Simulation summary

crystal & space group & system & method & result & measured \\
\hline
silver copper selenide & Pnma & - & r²SCAN & energy spacing of the two uppermost valence bands 0.00 eV & - \\
Au$_{2}$WSiTe$_{5}$ & P-1 & - & r²SCAN+rVV10 & volume 28.2 Å³/atom & - \\
ZnScRhO$_{4}$ & Imma & - & r²SCAN & Pugh's ductility index (B/G) 2.99; v$_{l}$ 6.69 km/s; transverse sound velocity 3.22 km/s; mean sound velocity v$_{m}$ 3.62 km/s; Debye temperature θ$_{D}$ 480 K; glass limit of κ$_{lat}$ 1.4 W/m·K & - \\
SrAu$_{6}$Al & R-3m & - & r²SCAN & magnitude of the Al quadrupole coupling constant 19.3 MHz; highest pure quadrupole resonance frequency of aluminum 5.80 MHz & - \\
MoTeSe & R3m & - & optB88-vdW & ΔE$_{f}$ -0.43 eV atom⁻¹ & - \\
RbHfAsSe & R3m & - & r²SCAN & magnetization M 0.00 μB per atom & - \\
CaMgGa$_{4}$ & P-6m2 & - & r²SCAN & Drude plasma frequency 3.54 eV; square root of the mean-square Fermi velocity 6.93 ×10⁵ m/s; interconnect figure of merit ρλ 28.4 ×10⁻¹⁶ Ω m²; smallest principal plasma frequency 2.67 eV; largest intraband plasma frequency 3.90 eV; resistivity–mean free path product along the best axis 23.3 ×10⁻¹⁶ Ω m² & - \\
tungsten monocarbide & P4/nmm & +2.25% (100) biaxial strain, out-of-plane dimension fixed & r²SCAN & calculated energy band gap 0.00 eV & unstrained WC (P-6m2): band gap 0 eV (a metal, no gap) \\
purple plague (AuAl$_{2}$) & Fm-3m & (111)-plane biaxial strain: -1% & EAM (force field) & min. optical phonon freq. at Γ (imag. as negative) 156.0 1/cm & - \\
elemental silicon & P4$_{3}$2$_{1}$2 & - & LDA & volume 17.5 Å³/atom & Si (Fd-3m): volume 20.02 Å³/atom (298 K, diffraction) \\
Sc$_{2}$Zr$_{4}$In$_{3}$ & C2/m & - & r²SCAN & resistivity–mean free path product along the worst axis 41.9 ×10⁻¹⁶ Ω m² & - \\
Zr$_{3}$TiSb$_{2}$ & Immm & - & r²SCAN & DOS at E$_{F}$ with SOC 0.35 per eV per atom & - \\